We ran PBEsol+DMFT on C2O4Pd in P2_1/c, No. 14 (lattice parameters set to NiC2O4 values) and found that its highest long-lived on-site d-electron moment in the paramagnetic (PM) phase is 1.585 μB and its maximum instantaneous local moment of a d shell is 1.695 μB.
We ran r²SCAN+SOC on the neutral v_Ta defect in Ru9Ta2W in P4/mmm, No. 123 (48-site supercell, all Δμ = 0 relative to the elemental phases) (remark: doubtful: it includes the strain energy of another functional's geometry) and found that its formation energy is 4.6 eV.
When ZnC in P-3m1 is calculated with r²SCAN+rVV10, the density of states at the Fermi level is 0.14 per eV per atom.
When BiBrMnS2 in C2/m, No. 12 is calculated with r2SCAN, the conduction-band effective mass is 0.50 m_0.
We ran PBEsol on As2In3P in I4/mmm, No. 139 and found that its bulk modulus K is 75 GPa.
When Ru5ScZr4 in P4/mmm, No. 123 is calculated with r2SCAN, the unscreened free-carrier plasma energy ħω_p is 4.65 eV, the minimum unscreened ħω_p over polarizations is 4.23 eV, the energy of the lowest-lying plasmon is 11.63 eV, the percentage of solar radiation absorbed by an opaque slab is 45 %, the daylight transmittance of a 10 nm film is 24 % and the hyperbolic spectral bandwidth Δ(ħω) is 0.00 eV.
When Mg3Sr2Zn6 in Cmmm, No. 65 is calculated with r2SCAN, the 3d-projected electron count per Zn site in the occupied bands is 10 and the band center ε_3d − E_F of occupied Zn states is -7.47 eV.
When hafnium oxysulfate (HfO(SO4)) in Pnma, No. 62 is calculated with r2SCAN, the calculated lowest direct bandgap including spin-orbit interaction is 4.75 eV.
When the Ni_Ta defect (6-fold site) in B2Ta3 in P4/mbm, No. 127 (1 of 18 replaced) is calculated with PBEsol, the ΔE_sub is 2.9 eV.
When PaN(100) (Fm-3m) with a Ta3Al2C(100) (P4_132) overlayer is calculated with r²SCAN+rVV10, the work of separation is 3.11 J/m2, the minimum atom–atom distance between film and substrate is 2.18 Å and the Φ(film) − Φ(substrate) is 1.61 eV.
We ran r2SCAN on a self-trapped electron in Mg2SiSe4 in Pnma (remark: no self-trapped carrier was found) and found that its trapping energy E_trap is 0.00 eV.
We ran r2SCAN on Mg2Ru2Ge in P4/mbm and found that its free-carrier plasma frequency is 3.45 eV, its Fermi-surface rms average of v_F is 4.25 ×10⁵ m/s, its ρ_0λ product is 19.5 ×10⁻¹⁶ Ω m², its ω_p,min is 3.00 eV, its max. plasma freq. is 4.20 eV and its resistivity scaling figure of merit ρλ for the best axis is 16.0 ×10⁻¹⁶ Ω m².
We ran r2SCAN on Bi2CaO6Zr in R3, No. 146 and found that its spontaneous polarisation is 108 μC/cm², its upper bound on the polarization switching barrier is 162 meV atom⁻¹, its upper bound on the polar well depth is 27.3 meV atom⁻¹, its ideal polarisation reversal field (upper limit) is 59.0 MV/cm and its E_nonpolar − E_polar is 27.3 meV atom⁻¹.
We ran r2SCAN on AgS6Zr3 in R-3, No. 148 and found that its V_zz(Ag) is -0.40 ×10²¹ V/m², its silver electric field gradient (EFG) asymmetry parameter is 0.00, its V_zz(S) is 2.74 ×10²¹ V/m², its sulfur electric field gradient (EFG) asymmetry parameter is 0.18, its magnitude of e²qQ/h at the S site is 4.60 MHz and its highest ν_NQR(S) is 2.31 MHz.
We ran r2SCAN on KPtTeO6 in P312 and found that its net magnetic moment μ is 0.1 Bohr magnetons per atom.
When C2NTc6 in P-62m, No. 189 is calculated with r2SCAN, the ρ_calc is 10.28 g cm⁻³, the signed distance to the hull of all other phases (positive above) is -9 meV atom⁻¹, the cohesive energy is 6.53 eV/atom and the total density of states (TDOS) at E_F is 0.29 per eV per atom.
We ran r²SCAN+rVV10 on NbPtSe5 in Cmcm and found that its DOS(E_F) (with SOC) is 0.19 per eV per atom.
We ran r²SCAN+U on KNiO2 in P-3m1, No. 164 (remark: the magnetic order is undecided) and found that its net magnetic moment μ is 0.2 Bohr magnetons per atom.
When MoO6Ta2 in P-31m, No. 162 is calculated with r²SCAN+U, the energy above hull (E_hull) is 143 meV atom⁻¹, the ρ_calc is 8.58 g cm⁻³ and the formation enthalpy with spin-orbit coupling is -2.721 eV/atom.
We ran r2SCAN on Mn6Nb2V in P1, No. 1 and found that its rigidity modulus is 87 GPa and its tensile modulus is 201 GPa.
We ran PBEsol on Br6CrCs2 in Fm-3m, No. 225 (+2% strain applied along the [110] axis) and found that its net magnetic moment μ is 0.2 Bohr magnetons per atom.
When C20H12AgN3O3 in P-1, No. 2 is calculated with r²SCAN+rVV10, the m_e* (DOS) is 4.6 m_0, the effective density of states in the conduction band at 300 K is 2.5e+20 cm^-3, the energy separation between the two lowest conduction bands is 0.10 eV, the effective mass (holes) is 26 m_0, the m*_DOS,h is 11 m_0 and the effective valence band density of states (300 K) is 9.6e+20 cm^-3.
When HfPbS4Tl2 in C2/c, No. 15 is calculated with r²SCAN+rVV10 and r²SCAN, the mean longitudinal optical phonon energy is 28 meV.
We ran r²SCAN+rVV10 on F6Ge2Zn in C2/c, No. 15 and found that its conduction-band effective mass is 2.20 m_0.
As measured, CuInTe2 (I-42d) has a volume of 29.33 Å³/atom (diffraction). When copper indium telluride (CuInTe2) in Pm, No. 6 is calculated with rev-vdW-DF2, the cell volume per atom is 28 Å^3/atom.
When CrLiO6Te2 in P3, No. 143 is calculated with r²SCAN+U, the bulk modulus K is 49 GPa.
We ran r²SCAN + SOC on SrMnRuP2 in I-4m2 and found that its MCA constant is 0.23 MJ/m³ and its magnetocrystalline energy is 0.13 meV per magnetic atom.
We ran r²SCAN with HSE06 band edges on the v_P defect in BO8PPb4 in P2_1/c, No. 14 (at the chemical potential limit most favorable to the defect) and found that its ΔH_f (E_F = E_VBM + E_g/2) is 3.60 eV.
We ran r2SCAN on the inner-shell 2p electrons of Zn atoms in InN4PZn2 in Pmn2_1, No. 31 (reference: zinc, in space group 194) and found that its core-electron binding energy (CEBE) measured from the VB top is 1020.37 eV, its core-level binding energy shift is -1.43 eV, its initial-state contribution to the core-level shift is -2.88 eV and its final-state contribution to the CLS is 1.45 eV.
When Hf substituting for Co in C15 NbCo2 in Fd-3m (1 in 16) is calculated with vdW-DF-C09 (remark: doubtful: it includes the strain energy of another functional's geometry), the ΔE_sub is 0.9 eV.
When AuInMg4 in Pmmm, No. 47 is calculated with r2SCAN, the density of states at the Fermi level is 0.35 per eV per atom.
We ran PBEsol on CsI6KRu in R-3m, No. 166 ((2,2) superlattice) and found that its cell volume per atom is 37 Å^3/atom.